First-principles data

formula  symmetry  case  theory  remark  result  experiment
V5Pd7  C2/m  -  optPBE-vdW  -  theoretical Eg 0.00 eV  -
HfZrO4  Pc  F on O's site next to a vacancy of Zr, an ordered alloy  HSE06  F_O–v_Zr(+1) can rearrange into a lower defect; the host may rearrange around F_O–v_Zr(+1); F_O–v_Zr can rearrange into a lower defect; v_Zr(0) can rearrange into a lower defect; the host may rearrange around v_Zr(0); v_Zr can rearrange into a lower defect  complex binding energy (F_O⁺¹ + V_Zr⁰ ⇌ (F_O-V_Zr)⁺¹, > 0 is attractive) 0.53 eV  -
PrCo₂Ge₂  No. 139  -  r²SCAN  -  interband ε2 at 3 eV 10; interband ε2 at 5 eV 10  -
NaCaInF₆  No. 143  -  HSE06+BSE  -  binding energy Eb of the lowest-energy direct exciton 1.550 eV; lowest optically allowed excitonic transition energy 5.625 eV; refractive index n at 589 nm with electron-hole interaction 1.618  -
AgGe₂SiP₄  No. 42  -  r²SCAN  -  elastic stiffness constant C11 117 GPa; elastic stiffness constant C12 48.2 GPa; elastic stiffness constant C13 43.7 GPa; elastic stiffness constant C22 156 GPa; elastic stiffness constant C23 71.7 GPa; elastic stiffness constant C33 94.3 GPa  -
Mo4AlSnC2  P-6m2  -  PET-OMAD-S (machine-learned potential)  without LO-TO splitting  highest Γ-point phonon frequency 610 1/cm  -
Y₂PtCuAl₄  No. 38  -  r²SCAN  -  interband ε2 at 0.5 eV 17; interband ε2 at 0.75 eV 19; interband ε2 at 1 eV 21; interband ε2 at 1.25 eV 29; interband ε2 at 1.5 eV 34; interband ε2 at 2 eV 23  -
C₆H₄S₄  No. 14  -  r²SCAN+D3(BJ)  -  mean atomic volume 13.6 Å3/atom  volume = 13.96 Å³/atom (150 K, diffraction)
AsI₃ (arsenic triiodide)  No. 148  -  HSE06  -  theoretical Eg 3.13 eV  band gap = 2.54 eV (single crystal, linear extrapolation to 0 K)
Gd₂AlGe₆  No. 12  -  r²SCAN  -  mean Gd Bader volume 18.4 Å³; mean Al Bader volume 8.2 Å³; mean Ge Bader volume 23.2 Å³  -
glassy As₂₅S₅Se₇₀  -  -  r²SCAN+rVV10  a learned potential made the glass  average Born effective charge of As 1.73 e; average Born effective charge of S -1.01 e; average Born effective charge of Se -0.54 e  -
Mo₃Rh  No. 223  -  LDA  -  electronic DOS in a window of about ±0.4 eV centered on the Fermi energy 1.184 states/eV per atom  -
C₁₁H₉F₂NO₂  No. 2  -  r²SCAN + spin-orbit coupling  -  magnitude of the valence-band spin splitting 0.00 meV; linear spin-splitting coefficient for holes 0.00 eV Å; conduction-band spin splitting Δc 0.00 meV; conduction band spin splitting parameter αc 0.00 eV Å  -
GaP  -  Si migration by the interstitial mechanism, zinc-blende, charge +2  RPA+ on r²SCAN's orbitals  -  migration barrier in all three dimensions 0.87 eV  -
Ta₃Nb₂Pt  No. 123  -  r²SCAN  -  niobium electric field gradient (Vzz) 4.27 ×10²¹ V/m²; niobium electric field gradient (EFG) asymmetry parameter 0.00; absolute value of the nuclear quadrupole coupling constant of niobium 33.0 MHz; maximum niobium nuclear quadrupole resonance (NQR) frequency 5.50 MHz  -
ZrNiCd  No. 63  -  r²SCAN  -  mean atomic volume 17.9 Å3/atom  -
Cu₆SnWSe₈  No. 216  Se vacancy (VSe), crystallographic site 16e at (0.38, 0.38, 0.38), synthesis conditions most favoring the defect  r²SCAN with HSE06 band edges  further charges may be stable  E_form (EF at midgap) 1.32 eV  -
phenakite-type lithium zinc phosphate  -  -  r²SCAN shifted to the HSE06 gap  -  energy at which direct absorption first reaches 1 per micrometre 6.91 eV; theoretical excess of the optical onset over the energy gap 0.65 eV; energy at which direct absorption first reaches 10 per micrometre 7.65 eV; direct contribution to the absorption coefficient at 589 nm 0.00 per μm; maximum theoretical PV efficiency for a 0.5-micrometer-thick absorber (direct absorption only) 0.0 %  -
RbCuS  No. 63  light: 450, lifetime: 1, gap: HSE06, bands: semilocal  a photovoltaic cell's simulation (drift-diffusion, with HSE06's gap and AMSET on r²SCAN's bands)  -  PCE under a 450 nm laser 64.5 %; open-circuit photovoltage under laser excitation at 450 nm 2.19 V; short-circuit current per unit incident power under 450 nm laser illumination 332 mA/W; FF under 450 nm laser irradiation 89 %  -
KUTaS6  P312  -  r²SCAN+rVV10 shifted to the HSE06 gap  -  ordinary index no at 589 nm (E ⊥ c) 3.74; index of refraction for c-polarized light (589 nm) 2.60  -
Y₂Sc₄Si₃O₂  No. 139  -  r²SCAN  -  mean atomic volume 18.6 Å3/atom  -
MoF₃ (molybdenum trifluoride)  No. 167  600 K  r²SCAN+U  -  third-order force as a percentage of the second-order force for classical thermal displacements 28; % of heat-carrying phonon scattering from 4ph processes 20; wave-like tunneling share of κL in percent 12  -
CuAuF5  P-1  -  r²SCAN  -  electron density-of-states effective mass 3.9 m₀; Nc at room temperature 1.9e+20 per cm³; gap to the next-higher conduction band in the same spin channel 0.65 eV; hole effective mass mp* 9.9 m₀; mdh* 15 m₀; NV (300 K) 1.4e+21 per cm³  -
TaNbTe4  P-6m2  -  r²SCAN+rVV10  -  free-carrier plasma energy without interband screening 1.73 eV; lowest principal unscreened plasma frequency 0.84 eV; lowest-energy plasmon 0.47 eV; energy width of the transparent range above the plasmon 0.06 eV; solar absorptance of an opaque sample 65 %; daylight transmittance of a 10 nm film 41 %  -